Task: estimate the r2SCAN meta-GGA result for Co6Ti2B (Fm-3m) (remark: doubtful).
Answer: calculated bandgap 0.00 eV

Q: What does r2SCAN meta-GGA give for Na3MgC2O6Cl (Fd-3)?
A: The cell volume per atom is 13.2 Å³ per atom.
When it is measured, the volume is 13.39 Å³/atom (diffraction).

Task: estimate the r²SCAN+rVV10 with HSE06 band edges result for Pmc21 AlGaN2(100) [wurtzite (11-20)] on P21/c La2Si2O7(011).
Answer: VBO (AlGaN2 − La2Si2O7) 1.55 eV and CBO (AlGaN2 − La2Si2O7) -1.01 eV

Q: What does Boltzmann equation in r²SCAN give for CaB2C6 (Fmm2)?
A: The coherence fraction κ_C/(κ_P + κ_C) at room temperature from r2SCAN BTE calculations is 0.92 %, the max-to-min anisotropy ratio of the phonon thermal conductivity at room temperature from r²SCAN BTE calculations is 8.26, the r2SCAN BTE phonon thermal conductivity κ_ph in the direction of poorest heat conduction at room temperature is 10.13 W/m·K, the average phonon linewidth-to-frequency ratio at room temperature from the Boltzmann transport equation with r2SCAN is 0.94 %, the lattice thermal conductivity (κ_xx + κ_yy + κ_zz)/3 at room temperature (r2SCAN, BTE) is 55.68 W/m·K and the average lattice thermal conductivity at room temperature for a grain size of 20 nm (r2SCAN) is 21.4 W/m·K.

Task: estimate the r2SCAN meta-GGA result for Np3Tl2RbO12 (R-3m).
Answer: hole effective mass in the ab plane 1.8 m0 and hole effective mass along the c axis 1.6 m0

Q: What does r²SCAN+SOC give for CrTaZr (Imma)?
A: The orbital moment per Cr atom (M ∥ a) is -0.102 μB and the orbital moment per Cr atom (M ∥ c) is -0.061 μB.

Task: estimate the DFT (PBEsol) result for Cu7Ge (Fm-3m).
Answer: net magnetic moment μ 0.00 Bohr magnetons per atom

Q: What does optB86b-vdW give for wurtzite magnesium telluride?
A: The ΔH_f is -0.87 eV/atom.
Experiment gives it a formation enthalpy of -209.3 kJ/mol (wurtzite, 298 K).

Task: estimate the r2SCAN meta-GGA result for SnZnTi (Amm2).
Answer: real permittivity ε′ at 633 nm 3.6 and Im(ε) at 633 nm 23

Task: estimate the r²SCAN+U result for PbFe2P4O14 (P-1).
Answer: effective mass m_n* for electrons 7° away from [1−10] 5.2 m0 and effective mass m_n* for electrons 16° away from [110] 24 m0

Task: estimate the r2SCAN meta-GGA result for Ag3LaBa2O6 (P4/mmm).
Answer: mean Bader basin volume V_Bader of Ag 20.2 Å^3, mean Bader basin volume V_Bader of Ba 26.3 Å^3, mean Bader basin volume V_Bader of La 17.4 Å^3 and mean Bader basin volume V_Bader of O 13.5 Å^3

Q: What does HSE06 hybrid DFT give for W at the vanadium position (W_V) in Ba3V2O18P4 (P-1) (remark: further charges may be stable)?
A: The donor level (0/+) above E_v is 2.06 eV and the donor level (0/+) below E_c is 1.16 eV.

Q: What does r2SCAN meta-GGA give for Lu3AsSeS (Imm2) (wavelength: 633, thickness: 10)?
A: The color coordinate a* is 30, the colour coordinate b* is -7, the CIE 1976 a,b chroma is 31, the flat-surface solar absorptance is 43 %, the daylight transmittance at a film thickness of 10 nm is 80 % and the spectral bandwidth of optical hyperbolicity is 0.00 eV.

Q: What does PET-MAD-S 1.6 (machine-learned potential) give for Ir9Ti2Sc (P4/mmm)?
A: The isotropic shear modulus μ (Hill approximation) is 154.8 GPa, the VRH-averaged elastic modulus E is 384.6 GPa, the C11 is 389.9 GPa, the C12 is 183.6 GPa, the C13 is 179.6 GPa and the C33 is 376.6 GPa.

Task: estimate the r²SCAN+SOC result for bismuth sulfide (R-3c) (remark: The undoped crystal's own electrons and holes change the coefficient by 10 μV/K or more up to 10¹⁸ per cm³ at 600 K and up to 10¹⁹ at 900 K, and the second set's often at heavier doping and lower temperature too. Those values hang on the gap, and on giving electrons and holes the same relaxation time. r2SCAN usually makes a gap too narrow. HSE06 gives these bands a gap of 0.86 eV).
Answer: undoped electrical conductivity over relaxation time along the a axis at 600 K 0.021 ×10¹⁸ per Ω m s, undoped electrical conductivity over relaxation time along the a axis at 900 K 0.29 ×10¹⁸ per Ω m s, undoped electrical conductivity over relaxation time along the c axis at 600 K 0.011 ×10¹⁸ per Ω m s and undoped electrical conductivity over relaxation time along the c axis at 900 K 0.15 ×10¹⁸ per Ω m s

Task: estimate the HSE03 result for CaMgPH (R-3m).
Answer: lowest ω_opt(Γ) (< 0 if imaginary) 124.3 cm⁻¹

Q: What does r2SCAN meta-GGA give for TaFe2 (Fd-3m)?
A: The shear modulus μ is 101 GPa, the Young's modulus is 260 GPa, the Poisson ratio (ν) is 0.28, the density is 12.1 g cm⁻³, the modulus of hydrostatic compression is 200 GPa and the universal anisotropy index A^U is 0.23.
In the lab, TaFe2 (P63/mmc) shows a Young's modulus of 282 GPa (nanoindentation).

Q: What does r²SCAN+rVV10 give for CoGd6Te2 (P-62m)?
A: The DOS(E_F) is 0.80 per eV per atom.

Q: What does r2SCAN meta-GGA give for the (103) surface of stannite Cu2MnSnSe4 (I-42m) (ending in half a plane of Cu over Se and Sn and, on the other side, ending in half a plane of Cu over Se and Mn)?
A: The average surface formation energy is 0.48 J/m2 and the mean tensile surface stress τ (in-plane average) is 0.3 N/m.

Task: estimate the r²SCAN+U result for copper sulfate (P-42c).
Answer: number of 3d electrons per copper atom in filled states 9.2, VBM-referenced center of mass of the occupied Cu 3d partial DOS -3.48 eV, number of 3p electrons per sulfur atom in filled states 1.2, VBM-referenced center of mass of the occupied S 3p partial DOS -6.36 eV, number of 2p electrons per oxygen atom in filled states 4.9 and VBM-referenced center of mass of the occupied O 2p partial DOS -3.13 eV

Q: What does r²SCAN with HSE06 band edges give for O at the F position (O_F) in PdCdF6 (R-3)?
A: The number of singly occupied orbitals in the +1 charge state is 2, the number of singly occupied orbitals in the 0 charge state is 1 and the number of singly occupied orbitals in the -1 charge state is 0.00.

Task: estimate the r²SCAN+rVV10 result for Pd(111) in contact with Ta2O5(100) (remark: this method failed a lab check: a work of adhesion's change between two substrates).
Answer: interfacial cleavage energy 1.03 J/m2, W_adh (upper limit 2 × metal surface energy) 1.03 J/m2 and Young contact angle θ_Y 117 degrees

Q: What does r²SCAN+rVV10 give for AgRb2AsS4 (P-1)?
A: The minimum arsenic–sulfur bond distance d_min is 2.16 angstrom, the minimum silver–sulfur bond distance d_min is 2.47 angstrom and the minimum rubidium–sulfur bond distance d_min is 3.25 angstrom.

Q: What does r²SCAN+rVV10 give for GaLaSr2Se5 (Cmc2_1)?
A: The Ga quadrupolar coupling magnitude is 18.8 MHz and the highest-frequency Ga NQR line is 9.49 MHz.